LaScNi2Ga2 in P-3m1 | r²SCAN | resistivity times mean free path along worst axis: 16.9 ×10⁻¹⁶ Ω m²
AgAuZn2 in No. 119 | r²SCAN | shear modulus: 31 GPa | Young's modulus: 86 GPa
Tl2UPuSe4 in P2/m | r2SCAN+rVV10 | sizes of spin moments (with spin-orbit coupling, U): 2.41 μB | sizes of spin moments (with spin-orbit coupling, Pu): 4.72 μB
AgZn2Cl5 in No. 63 | r2SCAN+rVV10 | volume: 25.7 Å³ per atom
ordered Rb1.5K0.5S in No. 115 | GGA-PBEsol | static dielectric constant: 6.3
CsCrTeO6 in No. 149, at 5 GPa | mTASK (remark: doubtful) | hole mass (harmonic mean over directions): 3.339 m_e
ErH3O3 in No. 176, (0001) facet, slab thickness = 3.5 Å | HSE (remark: not the ground state; doubtful: it includes the strain energy of another functional's geometry) | surface energy: 0.21 J/m²
MgZn2S3 in No. 36, (110) facet, Zn2S2-terminated, with MgZnS2 beneath, from the bulk band edges | r²SCAN | surface ionization energy: 6.58 eV
Ag(110) (Fm-3m)/MgI2(0001) (P-3m1) contact | r2SCAN+rVV10 with HSE06 band edges (remark: this method failed a lab check: a barrier's change between two metals on one substrate) | electron barrier: 0.775 eV | hole barrier: 3.36 eV
LiHoGe in No. 189 | HSE (remark: 4f levels left out) | calculated band gap: 0.00 eV
Cu4Si in Imma | r²SCAN | interband ε2 (3 eV): 12 | interband ε2 (5 eV): 7.1
FeCo8 in No. 139, uniaxial [100] strain of +1.6%, laterally clamped | GGA-PBEsol | mean distance to the nearest neighbour: 2.437 Å | shortest distance from Co to its first shell of neighbours: 2.427 Å | longest distance from Co to its first shell of neighbours: 2.542 Å
Sc2CrZrS6 in No. 146 | r²SCAN | plasma frequency: 1.36 eV | rms Fermi velocity: 2.20 ×10⁵ m/s | resistivity times mean free path: 62.0 ×10⁻¹⁶ Ω m² | lowest plasma frequency: 1.22 eV | highest plasma frequency: 1.59 eV | resistivity times mean free path along best axis: 46.2 ×10⁻¹⁶ Ω m²
TlAlSiO4 in No. 62 | r²SCAN | electrons per atom (filled shells, Tl 6s): 1.8 | band centre from the valence band top (filled shells, Tl 6s): -2.34 eV | electrons per atom (filled shells, Tl 6p): 0.5 | band centre from the valence band top (filled shells, Tl 6p): -2.11 eV | electrons per atom (filled shells, Al 3p): 0.7 | band centre from the valence band top (filled shells, Al 3p): -3.68 eV
ZrPd2Co in No. 123 | GGA-PBEsol | magnetocrystalline anisotropy per volume (positive for an easy axis): -0.299 MJ/m³ | orbital moment of the most magnetic element: 0.051 μB | Poisson's ratio (Hill average): 0.284 | longitudinal speed of sound in a polycrystal: 5.628 km/s | transverse speed of sound in a polycrystal: 3.092 km/s | elastic Debye temperature: 419.4 K
Sc3ZrNi2 in No. 123 | r²SCAN | density of states within about 0.2 eV of the Fermi level: 1.020 states/eV per atom
L12 Fe3Pt, ε_biax = +2.4% in the (110) plane, all other strains zero | LDA (VWN) | density of states within about 0.2 eV of the Fermi level: 1.207 states/eV per atom | mean Fermi velocity: 2.888 10⁵ m/s | spin polarisation near the Fermi level: -63.53 % | largest spin moment on one atom: 2.763 μB; vs lab value: unstrained Fe3Pt (Pm-3m): ordered moment 2.7 μB (for Fe)
ScInSe2 in R3m, Ni on Sc's site, in the growth that favours it most | r2SCAN+rVV10 with HSE06 band edges (remark: further charges may be stable) | formation energy with Fermi level in mid gap: 1.62 eV
Cs3Sr2UTe6 in No. 12, at T = 300 K | r2SCAN+rVV10 | lattice thermal conductivity within one 100 nm grain (a): 0.98 W/(m K) | lattice thermal conductivity within one 100 nm grain (b): 0.83 W/(m K) | lattice thermal conductivity within one 100 nm grain (c): 0.96 W/(m K)
Au3Sn4 in R-3m | SevenNet-l3i5 (machine-learned potential) | elastic constant C44: 8.42 GPa | Poisson's ratio (Hill average): 0.445 | longitudinal speed of sound in a polycrystal: 2.586 km/s | transverse speed of sound in a polycrystal: 0.813 km/s | elastic Debye temperature: 94.20 K
Li2CaTa2O7 in Cmcm | r²SCAN | nearest neighbours (Ta–O): 1.86 Å | nearest neighbours (Li–O): 1.96 Å | nearest neighbours (Ca–O): 2.31 Å
Rb2HgCdCl6 in I4/m | r2SCAN+rVV10 | field gradient Vzz (Rb): -2.47 ×10²¹ V/m² | field gradient's asymmetry (Rb): 0.00 | quadrupole coupling size (Rb): 7.96 MHz | highest NQR line (Rb): 3.98 MHz | field gradient Vzz (Cd): -0.29 ×10²¹ V/m² | field gradient's asymmetry (Cd): 0.14
BaSrHfSnO6 in No. 216 | a fit to the RPA's screening (on r2SCAN's bands) | inverse range of the screening: 1.44 Å⁻¹
K4H3Cl in No. 65 | r2SCAN+rVV10 | volume: 24.8 Å³ per atom
Mn3Sc3S8 in C2/m | r²SCAN | energy above hull: 22 meV/atom | cohesive energy: 4.89 eV/atom | density: 3.18 g/cm³
CrSbS3 in No. 62, at T = 300 K | r2SCAN+rVV10 | lattice thermal conductivity: 4.0 W/(m K) | isotopically pure lattice thermal conductivity: 4.1 W/(m K) | lattice thermal conductivity in 100 nm grains: 2.9 W/(m K) | lattice thermal diffusivity: 2.2 mm²/s | isochoric heat capacity: 1.83 MJ/(m³ K) | heat capacity weighted anharmonic linewidth percent of frequency: 1.7
B4C in Cm | BEEF-vdW | lattice constant a: 8.778 Å | lattice constant b: 5.609 Å | lattice constant c: 5.060 Å | cell angle β: 118.84 degrees
Y2V2O7 in No. 2, at T = 600 K | r2SCAN+U | lattice thermal conductivity: 3.4 W/(m K) | isotopically pure lattice thermal conductivity: 3.4 W/(m K) | lattice thermal conductivity in 100 nm grains: 2.7 W/(m K) | lattice thermal diffusivity: 1.3 mm²/s | isochoric heat capacity: 2.63 MJ/(m³ K) | heat capacity weighted anharmonic linewidth percent of frequency: 3.9
Rb2CdThO4 in No. 10 | HSE | calculated least direct gap: 3.93 eV | calculated band gap with spin-orbit coupling: 3.47 eV | calculated least direct gap with spin-orbit coupling: 3.92 eV
BaCuGa2 in No. 166 | r²SCAN | shear modulus: 28.9 GPa | Young's modulus: 73.1 GPa | Poisson ratio: 0.27 | density: 5.94 g/cm³ | hydrostatic bulk modulus: 51.9 GPa | universal anisotropy index: 1.2
TiMnPt14 in No. 123 | r²SCAN | formation energy: -0.38 eV per atom
Rb2AgAcBr6 in No. 14 | r2SCAN+rVV10 | band centre from the valence band top (filled shells, Ac 5f): -1.53 eV | electrons per atom (filled shells, Br 4p): 5.5 | band centre from the valence band top (filled shells, Br 4p): -1.78 eV